DFT results

At the r²SCAN level, Hf4Ru3Pd [Pmmm] shows an absorption cross section per unit volume of a small sphere in water from 400 to 700 nm of 14 μm²/μm³ and an absorption cross section per unit volume of a small sphere in water from 700 to 1350 nm of 6.3 μm²/μm³.
At the r²SCAN + SOC level, n-type carriers in Cu3SbS4 [Pmn21, No. 31] (remark: The undoped crystal's own electrons and holes change the coefficient by 10 μV/K or more up to 10¹⁹ per cm³ at 300 K, up to 10²⁰ at 600 K and up to 10²¹ at 900 K, and the second set's often at heavier doping and lower temperature too. Those values hang on the gap, and on giving electrons and holes the same relaxation time. r2SCAN usually makes a gap too narrow. HSE06 gives these bands a gap of 0.49 eV) shows a peak τ-scaled power factor σS²/τ at 300 K under the constraint abs(S) ≥ 100 μV K⁻¹ of 11 ×10¹⁰ W/(m K² s).
At the r²SCAN level, Sc4PtNi2Sn [R-3m] shows a compression modulus of 112 GPa.
According to r²SCAN, YMgPdIn [F-43m, No. 216] has an ω_p of 5.45 eV, a √⟨v_F²⟩ of 6.82 ×10⁵ m/s and a figure of merit ρ_0λ of 12.4 ×10⁻¹⁶ Ω m².
At the r²SCAN+rVV10 level, USe2Br2 [C2/m, No. 12] shows a calculated band gap of 0.95 eV.
According to r²SCAN, Sn7Se2Te5 [C2/m, No. 12] ([100]–[010] shear strain: +3%) (remark: doubtful: differences from other cells or methods may come from unequal k-meshes, smearings or other settings) has a lowest optical-branch frequency at the BZ center (negative for an imaginary mode) of -61.21 cm⁻¹.
At the r²SCAN level, Mg8Pd2In3 [Cmmm, No. 65] shows an absorption cross section per unit volume of a small sphere in water from 400 to 700 nm of 14 μm²/μm³ and an absorption cross section per unit volume of a small sphere in water from 700 to 1350 nm of 2.9 μm²/μm³.
According to HSE, a H interstitial in BiIn3S4 [Cc, No. 9] has a transition level ε(+1/0) measured from the VBM of 1.19 eV and a transition level ε(+1/0) measured down from the CBM of 0.01 eV.
According to r²SCAN, Mg14FeGa [Amm2, No. 38] has a partial DOS of Fe 3d states at E_F per eV and Fe atom of 0.86, a partial DOS of Ga 4s states at E_F per eV and Ga atom of 0.083 and a partial DOS of Ga 4p states at E_F per eV and Ga atom of 0.38.
At the LDA level, Sn-site Pb (next to 4 S and 2 Se) in ZrSnS3Se [C2/m, No. 12] (1 out of 4) (remark: doubtful: it includes the strain energy of another functional's geometry) shows a substitutional energy of 0.99 eV.
According to AMSET without the carriers' screening of phonons (r²SCAN's bands fitted to HSE06's, with spin-orbit coupling), Tl2ZnSiTe4 [I-42m, No. 121] (temperature: 600, bands: hse06, carriers: holes, doping: 19) has an AMSET-predicted Seebeck coefficient α at n_h = 10¹⁹ cm⁻³ and T = 600 K of 398 uV/K, a p-type PF_max (AMSET, 600 K) of 4.6 μW/(cm K²), a doping-optimised p-type AMSET power factor along the most favourable axis at 600 K of 11.1 μW/(cm K²), a best-to-worst-axis S²σ ratio at 600 K from AMSET, at the hole concentration that maximises the best-axis S²σ of 4.5 and a ZT_max (p-type, T = 600 K, κ_ph assumed) of 0.22.
According to r²SCAN+U+rVV10 shifted to the HSE06 gap, Na2Mn2Cl7 [C2/m, No. 12] has a calculated optical absorption onset relative to E_g of 0.02 eV, a direct absorption edge (α = 10 μm⁻¹) of 1.23 eV and an ideal PCE at 0.5 μm absorber thickness (direct transitions only) of 32.1 %.
At the HISS level, Sr2CuO3 [Immm] shows a near-Fermi-level density of states (DOS, window half-width ≈ 0.4 eV) of 0.084 states/eV per atom.
Measurements on SrCu2SiS4 (trigonal) find a band gap of 3.04 eV. According to HSE, SrCu2SiS4 [I-42m, No. 121] has a calculated band gap of 2.56 eV.
At the BLYP level, CsBaP [F-43m, No. 216] (remark: without LO-TO splitting) shows a highest optical phonon frequency at Γ of 145 cm⁻¹.
At the r²SCAN+rVV10 level, K2HfTe2Br [P-3m1] shows a cell volume per atom of 31.4 Å³ per atom.
According to r²SCAN, ferroelectric barium aluminate has a density of states effective mass for electrons of 0.46 mₑ, an effective DOS N_c (T = 300 K) of 7.9e+18 cm^-3, a spacing of the two lowest CBs of 1.11 eV, an effective mass of holes of 6.7 mₑ, a density-of-states mass m_d* for holes of 7.8 mₑ and an effective density of states at the valence band edge at 300 K of 5.5e+20 cm^-3.
According to r²SCAN, sodium yttrium oxide [P63/mmc, No. 194] (-1% uniaxial deformation along [11-20]) has a mean lateral strain ε_lat of 0.203 %.
According to HSE06+D3, cadmium polonide [F-43m, No. 216] has a ΔE_f of -0.25 eV/atom.
In experiments on unstrained BaS (Fm-3m), the volume is 32.58 Å³/atom (diffraction). At the LDA level, rock-salt barium sulfide (biaxially strained by +0.8% in the (111) plane) shows a cell volume per atom of 31.3 Å³ per atom.
At the r²SCAN level, HfZr3As4 [P3m1] shows a shortest Hf–As bond length of 2.65 angstrom and a shortest Zr–As bond length of 2.67 angstrom.
According to r²SCAN, YSc2RhAl3Si2 [Amm2] (remark: metallic, and in good metals electrons carry most of the heat) has a K/μ of 1.34, a v_l of 7.18 km/s, a transverse sound velocity of 4.39 km/s, an average acoustic velocity of 4.85 km/s, a Debye temperature (Θ_D) of 553 K and a κ_min of 1.3 W/(m K).
At the r²SCAN+rVV10 level, AgCoO2(10-10) (P63/mmc) covered by MgO(100) (Fm-3m) shows a work per unit area to separate the interface into two free surfaces of 0.878 J/m2, a minimum distance across the interface d_min of 2.04 angstrom and a potential step due to the interface dipole of -0.974 eV.
According to PET-OMAD-S (machine-learned potential), Mg4AgAl [I422, No. 97] has an isotropic shear modulus μ (Hill approximation) of 18.67 GPa, a Hill Young's modulus E_H of 49.84 GPa, an elastic stiffness coefficient c11 of 62.93 GPa, an elastic stiffness coefficient c12 of 48.27 GPa, an elastic stiffness coefficient c13 of 34.21 GPa and an elastic stiffness coefficient c33 of 96.37 GPa.
According to r²SCAN, B2 PrHg has an unscreened Drude plasma frequency ħω_p of 4.70 eV, a lowest plasmon energy ħω_pl of 11.90 eV, a plasmonic quality factor −ε_1/ε_2 at 633 nm of 0.20, a solar energy absorption of an opaque layer of 40 %, a visible transmittance T_vis at a film thickness of 10 nm of 27 % and an absorptive part ε_2 of the interband dielectric function averaged from 800 to 2500 nm of 30.
In experiments on undoped CuBS2 (I-42d), the band gap is 3.61 eV (powder, UV-Vis diffuse reflectance). According to HSE, Cu-site Zn in chalcopyrite CuBS2 (with 6.25% zinc) has a calculated largest spacing between adjacent energy levels near the Fermi level of 2.691 eV and a calculated energy gap between occupied and unoccupied states of 0.000 eV.
In the lab, InP (F-43m) shows a defect level below the conduction band of 8 meV (for Te, donor). At the r²SCAN+rVV10 with HSE06 band edges level, P-site Te in zinc-blende indium phosphide [F-43m, No. 216] (remark: further charges may be stable) shows a transition level ε(+1/0) measured from the VBM of 1.41 eV and a transition level ε(+1/0) measured down from the CBM of 0.01 eV.
At the r²SCAN level, orthorhombic Ti3Sn (-4.5% biaxial strain parallel to (001), zero out-of-plane strain) shows a near-Fermi-level density of states (DOS, window half-width ≈ 0.2 eV) of 0.777 states/eV per atom, a ΔE vs. the undeformed cell of 75.48 meV atom⁻¹ and a mean in-plane stress (negative in compression) of -16.85 GPa.
According to GGA-PBEsol, Mn2Hg5Ga [Pbam, No. 55] (remark: not the ground state) has a net magnetization of 0.00 μ_B/atom.
At the r²SCAN level, Ti5Co6Ga [Immm, No. 71] shows a net magnetization of 0.41 μ_B/atom.
Experimentally, ZnV2O6 (C2) has a volume of 11.07 Å³/atom (diffraction). According to r²SCAN, brannerite-type zinc metavanadate has a cell volume per atom of 11.1 Å³ per atom.
In the lab, AgInSe2 (I-42d) shows a = 6.09, c = 11.69 Å (experiment). According to r²SCAN+D4, chalcopyrite AgInSe2 [I-42d] has an a-axis lattice constant of 6.131 angstrom and a cell length c of 11.807 angstrom.